Boron's first ionization potential is 8.30 eV.

Tables give the first ionization potential of arsenic as 9.79 eV.

The measured first ionization potential of gold is 9.23 eV.

In the gas phase, lutetium has a first ionization potential of 5.43 eV as a free atom.